r2SCAN predicts that RbBe2(BO3)F2 (rubidium beryllium borate fluoride) [R-3c, No. 167] has an incompressibility of 56 GPa.
r2SCAN predicts that MgTiSb2O8 [Immm] has an incompressibility of 189 GPa.
PET-OMat-S (machine-learned potential) predicts that Ba4SbTe2I [Cmme, No. 67] has an incompressibility of 25 GPa.
r2SCAN gives Rh2MoO6 [P-31m] an incompressibility of 266 GPa.
r2SCAN+U predicts that MnSc2TeO8 [Cmmm] has an incompressibility of 188 GPa.
r2SCAN predicts that TiWMn2 [Fm-3m, No. 225] has an incompressibility of 259 GPa.
In the lab, KTaO3 (Pm-3m) shows a bulk modulus of 230 GPa. revPBE+D3 predicts that KTaO3 (potassium metatantalate) [Pm-3m, No. 221] has an incompressibility of 191 GPa.
r2SCAN predicts that AuRh2S4 [Fd-3m, No. 227] has an incompressibility of 121 GPa.
r2SCAN+rVV10 gives BaLa2MnSe5 [I4/mcm] an incompressibility of 53 GPa.
r2SCAN gives NiPbCl6 [R-3, No. 148] an incompressibility of 29 GPa.
In the lab, CdSiP2 (I-42d) shows a bulk modulus of 97 GPa (chalcopyrite). r2SCAN predicts that cadmium silicon diphosphide chalcopyrite has an incompressibility of 83 GPa.
r2SCAN+rVV10 predicts that TlIn2F7 [C2/m, No. 12] has an incompressibility of 54 GPa.
r2SCAN gives La2ScAl2 [P4/mbm, No. 127] an incompressibility of 50 GPa.
MACE-MPA-0 (machine-learned potential) gives Cd2Zn3S4Se [I-4m2, No. 119] an incompressibility of 58 GPa.
r2SCAN+rVV10 gives Y2Bi2O [C2/m, No. 12] an incompressibility of 58 GPa.
r2SCAN gives CaYMg6 [Amm2, No. 38] an incompressibility of 37 GPa.
When PbSe (cubic, Fm-3m) is measured, the bulk modulus is 54 GPa (from elastic constants). r2SCAN+rVV10 predicts that PbSe (lead monoselenide) [P63mc, No. 186] has an incompressibility of 35 GPa.
r2SCAN+rVV10 predicts that Ag2MgTe2 [P-3m1, No. 164] has an incompressibility of 56 GPa.
Experiment gives Al2O3 (R-3c) a bulk modulus of 253.5 GPa (295 K, Voigt-Reuss-Hill average of measured elastic constants). r2SCAN predicts that Al2O3 (aluminum(III) oxide) [C2/m, No. 12] has an incompressibility of 135 GPa.
r2SCAN gives SrNi2Pt [R-3m, No. 166] an incompressibility of 92 GPa.
r2SCAN+rVV10 predicts that La(H2PO2)3·H2O [P-1, No. 2] has an incompressibility of 26 GPa.
r2SCAN predicts that La5PtIn2 [Pbam, No. 55] has an incompressibility of 44 GPa.
r2SCAN gives ZrAl3 [P4/mmm] an incompressibility of 110 GPa.
r2SCAN+rVV10 gives C9H6O8Pb2 [P-1] an incompressibility of 30 GPa.